Calculated properties

Zr2Pd4Au3 (space group C2/m) by r2SCAN → density of states at the Fermi level with spin-orbit coupling 0.42 per eV per atom
Sc3CuO (space group P4/mbm), (100) slab, outermost layer Sc, subsurface ScCuO by r2SCAN → surface energy per unit area 1.30 J m-2
AgAuF2 (space group R-3m) by HSE06 → computed minimum direct band gap 2.29 eV, computed SOC-corrected band gap 0.35 eV, computed lowest direct bandgap including spin-orbit interaction 2.08 eV
amorphous Al28.9Si12.4O39.9N18.8 by r2SCAN+rVV10 (remark: a learned potential made the glass; this method failed its lab check; its conductivities tend to be low) → AF thermal conductivity at 300 K 1.42 W m⁻¹ K⁻¹, thermal diffusivity at 300 K 0.609 mm²/s
cuprous telluride (space group P21/c) by vdW-DF3-opt2 → relative energy E_rel (reference: C2/m structure) 60.74 meV/atom
LaYRh4 (space group F-43m) by r2SCAN → compression modulus 154 GPa
RbHoS2 (space group R-3m), hole transport by r2SCAN + SOC → thermoelectric power at 600 K and a carrier density of 1e+18 cm⁻³ 634 uV/K, thermoelectric power at 600 K and a carrier density of 1e+19 cm⁻³ 438 uV/K, thermoelectric power at 600 K and a carrier density of 1e+20 cm⁻³ 251 uV/K, thermoelectric power at 600 K and a carrier density of 1e+21 cm⁻³ 104 uV/K
HoAgTe2 (space group P-421m) by PBEsol → average volume per atom 28.3 Å3/atom
F-43m Li2AgSb(110) on P42/mnm SnO2(100) by r2SCAN+rVV10 → separation work 1.53 J m-2, closest atomic contact across the interface 1.76 Å, interface dipole potential -1.67 eV
Y3BiS6 (space group R-3), at T = 300 K by r2SCAN+rVV10 → phonon frequency below which 50% of the heat is carried 32 cm^-1, phonon frequency below which 90% of the heat is carried 110 cm^-1
AgIrF7 (space group Pnma) by r2SCAN → ⟨V_Bader⟩(Ag) 15.6 Å³, ⟨V_Bader⟩(Ir) 10.8 Å³, ⟨V_Bader⟩(F) 15.3 Å³
Ca2MgCu4 (space group I4/mcm) by r2SCAN → minimum Cu–Cu interatomic distance 2.36 Å, shortest Mg–Cu bond length 2.89 Å, shortest Ca–Cu bond length 2.93 Å
Ru0.5Ag0.5 (space group P63/mmc), random alloy by r2SCAN → mean nearest-neighbour Ru–Ru distance 2.69 Å, ⟨d_NN(Ru–Ag)⟩ 2.85 Å, mean nearest-neighbour Ag–Ag distance 2.79 Å
Hf4Mn3Rh (space group P2/m) by r2SCAN → worst-axis ρ_0λ 36.0 ×10⁻¹⁶ Ω m²
clinopyroxene magnesium metagermanate, hole transport by r2SCAN + SOC → thermoelectric power at 300 K and a carrier density of 1e+18 cm⁻³ 650 uV/K, thermoelectric power at 300 K and a carrier density of 1e+19 cm⁻³ 452 uV/K, thermoelectric power at 300 K and a carrier density of 1e+20 cm⁻³ 261 uV/K, thermoelectric power at 300 K and a carrier density of 1e+21 cm⁻³ 113 uV/K
Y2MoO6 (space group C2/c) by r2SCAN → elastic stiffness C44 53.2 GPa, elastic stiffness C55 66.9 GPa, elastic stiffness C66 38.6 GPa, elastic stiffness C15 21.4 GPa, elastic stiffness C25 3.6 GPa, elastic stiffness C35 7.0 GPa
beta-gallia, gold substituting for gallium (Au_Ga), Wyckoff position 4i (0.34, 0, 0.19) by r2SCAN with HSE06 band edges → unpaired electron count at charge +2 0.00, unpaired electron count at charge +1 1, unpaired electron count at charge -1 1, unpaired electron count at charge -2 0.00
MnFe2F6 (space group P42/mnm) by r2SCAN+U → average volume per atom 12.6 Å3/atom
MoCoSi (space group Pnma) by r2SCAN → elastic stiffness C44 149 GPa, elastic stiffness C55 133 GPa, elastic stiffness C66 157 GPa
TaRhCoMn (space group I-4m2) by optB88-vdW → electronic density of states near the Fermi level (within about 0.4 eV) 1.024 states/eV per atom, maximum local spin moment 2.036 μ_B
AuGaSn (space group Cmc21) by HSE06 → computed E_g 0.00 eV
AlSiP (space group R3m) by r2SCAN → Al-projected ⟨ω_ph⟩ 308 cm^-1, Si-projected ⟨ω_ph⟩ 331 cm^-1, P-projected ⟨ω_ph⟩ 307 cm^-1
KSmP2S6 (space group P21) by r2SCAN → elastic stiffness C46 2.0 GPa
Fe2NbGa (space group P4/mmm) by r2SCAN → zz component of the Ga electric-field-gradient tensor in its principal axis system 6.68 ×10²¹ V/m², η of the EFG at Ga 0.00, magnitude of e²qQ/h at the Ga site 27.6 MHz, highest NQR transition frequency for Ga 13.8 MHz
Sn2SeTe, sheet, +2.4% biaxial strain in its plane by PBEsol → CBM depth below vacuum 3.88 eV
silver difluoride (space group Cmce) by HSE06+D3(BJ) → average volume per atom 14.5 Å3/atom; vs experiment: AgF2 (Pbca): volume = 13.80 Å³/atom (diffraction)
TlBa5I5 (space group C2/m) by r2SCAN+rVV10 → D(E_F) 0.21 per eV per atom
InMo3S3 (space group P63/m) by HSE06 with spin-orbit coupling → computed E_g 0.00 eV
SrGaSbO (space group P63mc) by HSE06 + SOC → undoped conductivity σ along lattice vector a divided by scattering time τ at 900 K 0.0018 ×10¹⁸ per Ω m s, intrinsic σ/τ along c at 900 K 6.4e-05 ×10¹⁸ per Ω m s
SrGe2Br5Cl (space group Cm) by B1WC → computed smallest valence-to-conduction band gap at the same k-point 3.680 eV
CaZnIn (space group P63/mmc) by r2SCAN → average volume per atom 23.8 Å3/atom
VNi7 (space group P-6m2) by r2SCAN → ρ 8.99 g/cm3